Simulation summary

At the DFT-PBEsol level, face-centered tetragonal In shows a mean atomic volume of 25.5 Å3/atom. When In (I4/mmm) is measured, the volume is 26.02 Å³/atom (diffraction).
According to DFT-PBE, Fe2P (space group P-62m) has a total magnetic moment per atom of 0.98 μB per atom. In the lab, it shows a saturation moment per atom of 0.9567 μB (hexagonal Fe2P type, magnetisation).
At the DFT-r2SCAN level, VNbC (space group P3m1) (on the lattice of TaNbC) shows an electrical resistivity at 300 K of 46.6 μΩ-cm.
According to DFT-PBE, NbZrCN (space group R3m) (on the lattice of HfZrCN) has a mean nearest-neighbor separation of 2.287 Å and an average Nb-site bond length (6 nearest neighbors) of 2.287 Å.
At the r²SCAN+rVV10 with independent particles and HSE06's gap level, Cs3Sb2Br9 (space group P-3m1) shows a high-frequency dielectric constant ε∞ in the independent-particle approximation of 4.77, a polarization-dependent absorption edge shift of 0.28 eV, a photovoltaic efficiency limit for an absorber thickness of 50 nm of 7.7 % and an α at λ = 589 nm of 0.00 per μm.
According to DFT-r2SCAN, a (023)-oriented surface of Mo2N3 (space group C2/m) has a work function φ of 4.54 eV.
At the r²SCAN+U level, K3Cr4F12 (space group Pmm2) shows a computed smallest direct band-gap energy Eg,dir of 0.66 eV.
According to DFT-HSE06, KLiTe (space group P4/nmm) (+2% uniaxial strain along [001]) has a computed VBM–CBM gap of 3.18 eV.
At the DFT-r2SCAN level, Al4Se3S (space group P3m1) (+1.5% biaxial strain in the (0001) plane) shows a me* of 0.73 m_0.
At the DFT-r2SCAN level, MnF3 (space group R-3c) shows a ρ_calc of 3.40 g/cm^3, a decomposition energy (negative if stable) of -83 meV atom⁻¹, a cohesive energy Ec of 4.31 eV/atom and a DOS at EF of 0.14 per eV per atom. As measured, MnF3 (C2/c) has a cohesive energy of 4.12 eV per atom (heats of formation). As measured, MnF3 (triclinic, distorted rhombohedral, P-1) has a density of 3.66 g/cm³ (powder, X-ray diffraction).
According to DFT-r2SCAN, CsRhF6 (space group R-3) has an E_form of -2.09 eV/atom.
According to r²SCAN+rVV10, Cs2TaTlPo4 (space group I-42m) has a mean atomic volume of 44.2 Å3/atom.
According to PET-OMAD-S (machine-learned potential), Al3AsSb2 (space group P3m1) (+3% uniaxial strain along [0001], other dimensions held) has a total energy per atom referenced to zero strain of 7.921 meV atom⁻¹ and a uniaxial normal stress (compression negative) of 3.096 GPa.
According to DFT-r2SCAN, TlCo(SO4)2 (space group C2/m) has a ρ_calc of 4.45 g/cm^3 and a cohesive energy Ec of 4.32 eV/atom.
At the vdW-DF2 level, tetragonal TlInSe2 shows an E_form of -0.60 eV/atom.
At the PBE+D3 level, rock salt LaS (at 1.5 GPa) shows a mean atomic volume of 24.3 Å3/atom. When LaS (Fm-3m) at ambient pressure is measured, the volume is 25.08 Å³/atom (diffraction).
At the HSE06 (with PBE's spin-orbit coupling added) level, CsLiPtSe3 (space group P21/m) (gap: HSE06, wavelength: 589, thickness: 500) shows a computed Eg^dir − Eg (with SOC) of 0.30 eV.
At the PBE+D3(BJ) level, a 2D sheet of BiSbSe2Te (space group R3m) (2 layers) shows a cleavage energy Ecl of 0.43 J/m².
At the WC level, InP3 (space group R-3m) shows a mean atomic volume of 19.9 Å3/atom. Measurements on it find a volume of 19.79 Å³/atom (diffraction).
According to r²SCAN+rVV10, WO2I2·H2O (space group Pmn21) has an E_form of -1.21 eV/atom.
At the DFT (LDA) level, NiSi2 (space group Fm-3m) (at 6 GPa) shows a lowest zone-centre optic mode frequency (negative when imaginary) of 335.6 cm^-1.
According to r²SCANh, Cu4TiS4 (space group I-42m) has a computed smallest direct band-gap energy Eg,dir of 2.57 eV and a ρ_calc of 4.60 g/cm^3.
At the MACE-MPA-0 (machine-learned potential) level, Ti2CAs (space group R-3m) shows an E_form of -0.87 eV/atom.
According to anisotropic Eliashberg theory in PBEsol, WH (space group P63/mmc) has a critical temperature within the anisotropic Migdal–Eliashberg formalism of 0.6 K.
At the DFT-r2SCAN level, Ba2TbSbO6 (space group Fm-3m) shows a mean atomic volume of 15.1 Å3/atom. When it is measured, the volume is 15.09 Å³/atom (diffraction).
At the DFT-r2SCAN level, Li13Sn5 (space group P-3m1) shows a ρ_calc of 3.51 g/cm^3, a decomposition energy (negative if stable) of -1 meV atom⁻¹, a cohesive energy Ec of 2.48 eV/atom and a DOS at EF of 0.17 per eV per atom. When Li13Sn5 (P-3m1) is measured, the density is 3.46 g/cm³.
According to revPBE, L12 Zr3Al has a mean atomic volume of 21.3 Å3/atom. In experiments on it, the volume is 21.18 Å³/atom (diffraction).
At the PBE+D3(BJ) level, a 2D sheet of In3Te4 (space group R-3m) (1 layer) shows a cleavage energy Ecl of 0.44 J/m².
According to r²SCAN+rVV10, LaBiO2Se (space group I4mm) has a mean atomic volume of 19.2 Å3/atom.
According to DFT-PBE, KZn4SbAs2 (space group R-3m) has an E_form of -0.25 eV/atom.
According to Vashishta (force field), 19H-SiC (space group P3m1) (+1% biaxial strain in the (10-10) plane) has a total energy per atom referenced to zero strain of 2.896 meV atom⁻¹ and an average in-plane stress (tensile positive) of 4.356 GPa.
According to DFT-r2SCAN, Y2ZrH8 (space group R-3m) has a ρ_calc of 4.42 g/cm^3, a decomposition energy (negative if stable) of 29 meV atom⁻¹, a cohesive energy Ec of 3.63 eV/atom and a DOS at EF of 0.10 per eV per atom.